DFT results

Calculations on PdPS (Pbcn) with r²SCAN yield a calculated density of 5.01 g/cm3, an energy relative to competing phases of -57 meV atom⁻¹ and a cohesive energy per atom of 3.99 eV per atom. Experiment gives PdPS (Pbcn) a density of 5.23 g/cm³ (single crystal, from lattice constants, X-ray diffraction).
With PBEsol, we obtain for a neutral Sn vacancy in Si4Ge3Sn (Cm) (32-atom cell) a computed electronic gap between occupied and empty levels of 0.000 eV.
Calculations on fluorite-type CuAl2 (compare: mixture) with RPBE yield a volume V from the Hammer–Hansen–Nørskov functional (RPBE) of 16.51 Å³ per atom and a ΔEf (RPBE) of -0.175 eV per atom. When CuAl2 (I4/mcm) is measured, the volume is 14.96 Å³/atom (diffraction). When CuAl2 (θ, I4/mcm) is measured, the formation enthalpy is -40.2 kJ/mol.
Calculations on Si: silicon with 2 C, 1 Ge and 1 H added, and 1 Si removed, in charge state −1, structure fd0318 with PBEsol yield a ΔE vs. initial structure of -1.48 eV.